With PBEsol, Reuss's bound at 300 K, we obtain for Tb<sub>2</sub>GeTe (space group No. 166) a PBEsol-calculated K<sub>Reuss</sub> at 300 K of 64.5 GPa.
With r²SCAN, we obtain for MgGa<sub>3</sub>Ge (space group No. 129) a photon-energy span of the hyperbolic band of 0.18 eV, a C* (CIE L*C*h) of 1, a L* value of 92, a red–green coordinate a* of 0.00, a color coordinate b* of -1 and a lowest principal plasma energy of 3.45 eV.
Calculations on the (110) surface plane of Hf<sub>2</sub>ZrCN<sub>2</sub> (space group No. 107) (4.5 Å thin film) with PBEsol yield a surface energy γ of 1.89 J m-2.
Calculations on RbTiCl<sub>3</sub> (space group No. 167) with r2SCAN+U+rVV10 yield a volume per atom of 26.0 Å3/atom.
Calculations on magnesium dimolybdate (MgMo<sub>2</sub>O<sub>7</sub>) (space group No. 148) with r²SCAN yield an energy relative to competing phases of 15 meV atom⁻¹.
With PBE, we obtain for gallium vanadate (GaVO<sub>4</sub>) (space group No. 113) (non-spin-polarized) a volume per atom of 10.2 Å3/atom.
With r²SCAN, we obtain for LaZn5 (space group P6/mmm) a heat of formation of -0.35 eV/atom. In the lab, it shows a formation enthalpy of -188 kJ/mol (at 298 K, by solution calorimetry in tin).
Calculations on NbAsP (space group No. 8) with rev-vdW-DF2 yield a volume per atom of 17.3 Å3/atom.
Calculations on LuPtIn (space group No. 189) with r²SCAN yield a magnetic moment per atom of 0.00 Bohr magnetons per atom.
Calculations on CaAl2Si2-type BaMg<sub>2</sub>As<sub>2</sub> with PBEsol yield a lowest optical-branch frequency at the BZ center (negative for an imaginary mode) of 91.49 cm^-1, an average κ<sub>L</sub> at 300 K of 5.694 W/m-K, a κ<sub>L</sub> perpendicular to c at 300 K of 6.061 W/m-K, a κ<sub>L</sub> along the c axis at 300 K of 4.961 W/m-K and a κ<sub>l</sub>,avg (300 K, no isotope scattering) of 5.764 W/m-K.
Calculations on Ba<sub>2</sub>Mg<sub>3</sub>Cd (space group No. 166) with r²SCAN yield a r2SCAN plasma frequency of 3.61 eV, a line resistivity at 8 nm linewidth and 300 K (square cross-section, r2SCAN) of 97.9 μΩ cm, an electron-phonon resistivity at 77 K in the Ziman approximation of 18.34 μΩ cm, a phonon-limited (1/ρ)(dρ/dT) at T = 300 K from r2SCAN of 0.34 % per K, a Drude relaxation time at 300 K (r2SCAN) of 4.3 fs and a resistivity anisotropy ρ<sub>max</sub>/ρ<sub>min</sub> (r2SCAN) of 1.13.
Calculations on RbFeO2 (space group P41212) with r²SCAN yield a largest local moment of 3.48 μ_B, a spontaneous magnetization of 0.00 T and an energy advantage of parallel spin alignment over the best alternative arrangement of -481 meV per magnetic atom. As measured, RbFeO2 (Pbca) has an ordered moment of 3.925 μB (for Fe, neutron powder diffraction).
With r²SCAN, we obtain for CaO2 (space group Pa-3) a heat of formation of -2.09 eV/atom. When CaO2 (CaC2 type, I4/mmm) is measured, the formation enthalpy is -157.5 kcal/mol (298 K).
Calculations on MgCu<sub>2</sub>Ga (space group No. 225) with PBE yield a bulk modulus K of 90 GPa.
Calculations on Y5Sb3 (space group P63/mcm) with PBE yield a largest local moment of 0.07 μ_B, a spontaneous magnetization of 0.02 T, a magnitude of the spin polarisation P at the Fermi energy of 4 % and an energy advantage of parallel spin alignment over the best alternative arrangement of 1 meV per magnetic atom.
Calculations on MnCrO2 (space group C2/c) (transition: Curie) with PBE force theorem yield a paramagnetic Curie temperature θ<sub>p</sub> (force theorem) of -1229 K, a magnon bandwidth W (force theorem) of 147 meV and a D<sub>sw</sub> (magnetic force theorem) of 1171 meV Å².
Calculations on PtOS (space group No. 156) with rVV10 yield a calculated electronic band gap of 0.61 eV.
Calculations on 2H-zinc sulfide with PBEsol yield a Debye characteristic temperature from elastic data of 352.7 K. In experiments on ZnS (sphalerite, F-43m), the Debye temperature is 310 K.
With a learned potential, quasi-harmonic to first order, on a structure that the potential relaxed and DFT didn't, we obtain for LuPdAs (space group No. 189) an average linear thermal expansion coefficient at 300 K (machine-learning potential) of 13.2 10⁻⁶/K, a mean α<sub>L</sub> (ML potential, 300–1000 K) of 13.5 10⁻⁶/K, an average Grüneisen parameter at 300 K from a machine-learning potential of 2.22, a thermal pressure coefficient at 300 K from a machine-learning potential of 4.89 MPa/K, a linear thermal expansion coefficient along the a axis at 300 K from a machine-learning potential of 14.8 10⁻⁶/K and a linear thermal expansion coefficient along the b axis at 300 K from a machine-learned potential of 14.8 10⁻⁶/K.
Calculations on GeSi<sub>3</sub> (space group No. 115) ((001) in-plane biaxial strain of -1.6%) with PBEsol yield a bulk modulus K of 96 GPa.
With LDA, we obtain for rock-salt MgSe (space group Fm-3m) (remark: without LO-TO splitting) a highest Γ-point phonon frequency of 197 cm^-1.
With phonons alone in PBEsol, at 300 K, we obtain for CaPd<sub>6</sub>Pb (space group No. 225) an electronic mean free path ℓ at T = 300 K of 8.7 nm.
Calculations on CoFeO(PO<sub>4</sub>) (space group No. 62) with r2SCAN+U yield a maximum altermagnetic splitting ΔE<sub>max</sub> of 0.14 eV, an average altermagnetic spin splitting of 0.016 eV and an E(lowest non-altermagnetic order) − E(lowest altermagnetic order) of 9.2 meV per magnetic atom.
With r²SCAN, we obtain for NaEuPS<sub>4</sub> (space group No. 40) (remark: the magnetic order is undecided) a magnetic moment per atom of 1.00 Bohr magnetons per atom.
Calculations on MgZn3Te4 (space group P-4m2) with PBEsol, quasi-harmonic to first order yield a PBEsol coefficient of linear thermal expansion (CLTE) at 300 K, averaged over the three axes of 7.4 10⁻⁶/K, an average linear thermal expansion coefficient from 300 to 1000 K calculated with PBEsol of 7.9 10⁻⁶/K and an average Grüneisen parameter at 300 K (PBEsol) of 0.75.
Calculations on PmNbO<sub>4</sub> (space group No. 15) with r²SCAN (remark: 4f moments left out) yield a magnetic moment per atom of 0.00 Bohr magnetons per atom.
Calculations on alpha-Ti (space group P63/mmc) with PET-OMAD-S (machine-learned potential) yield a G<sub>VRH</sub> of 47.74 GPa, an E<sub>VRH</sub> of 124.9 GPa, an elastic stiffness constant C<sub>11</sub> of 174.6 GPa, an elastic stiffness constant C<sub>12</sub> of 79.09 GPa, an elastic stiffness constant C<sub>13</sub> of 68.93 GPa and an elastic stiffness constant C<sub>33</sub> of 195.9 GPa. Experiment gives it a shear modulus of 45.6 GPa (α), a Young's modulus of 110 GPa (hcp), a C11 of 162 GPa (hexagonal, single crystal, 298 K), a C12 of 92 GPa (hcp alpha, single crystal, ultrasonic), a C13 of 69 GPa (hcp, single crystal, 298 K) and a C33 of 189.4 GPa (hcp, single crystal, 73 K).
With r²SCAN, we obtain for Ba<sub>5</sub>Ta<sub>4</sub>O<sub>15</sub> (space group No. 164) a static k value of 38.9. As measured, it has a static permittivity of 30 (ceramic, microwave frequency).
Calculations on AlB<sub>2</sub>N<sub>3</sub> (space group No. 119) with PBE+D3(BJ) yield a CBM effective mass of 0.44 m_e.
With revTPSS, we obtain for Al<sub>2</sub>NP (space group No. 156) a calculated electronic band gap of 0.00 eV.
Calculations on SiC (space group Imm2) with PBE yield a volume per atom of 11.4 Å3/atom. When SiC (R3m) is measured, the volume is 10.36 Å³/atom (diffraction).
Calculations on Ag2HgI4 (space group P21) with r²SCAN yield a calculated electronic band gap of 1.27 eV. Experiment gives Ag2HgI4 (I-4) a band gap of 2.45 eV (nanostructure, diffuse reflectance).